{"formula": "Fe3Al2Si4", "sg": "Cmcm", "xc": "r2SCAN-L", "spin moment of Fe [μB]": 0.00}
{"formula": "double perovskite Cs₂NaFeCl₆", "expt.": "ordered moment 3.4 μB (for Fe, 1.5 K, neutron powder diffraction)", "xc": "DFT (PBE)", "spin moment of Fe [μB]": 3.87}
{"formula": "L12-ordered Fe₃Pt", "expt.": "ordered moment 2.7 μB (Cu3Au type, for Fe, 4.2 K, atomically ordered)", "xc": "DFT (PBE)", "spin moment of Fe [μB]": 2.75}
{"formula": "chalcopyrite CuFeS₂", "expt.": "ordered moment 3.9 μB (chalcopyrite, for Fe)", "xc": "LAK", "spin moment of Fe [μB]": 3.58}
{"formula": "CaFeSi₂O₆", "sg": "No. 15", "xc": "rVV10", "spin moment of Fe [μB]": 3.40}
{"formula": "orthorhombic FeTe₂", "xc": "r2SCAN-L", "spin moment of Fe [μB]": 0.00}
{"formula": "FeOCl", "sg": "Pmmn", "xc": "r2SCAN meta-GGA", "spin moment of Fe [μB]": 3.73}
{"formula": "B20 FeSi", "xc": "AM05", "spin moment of Fe [μB]": 0.00}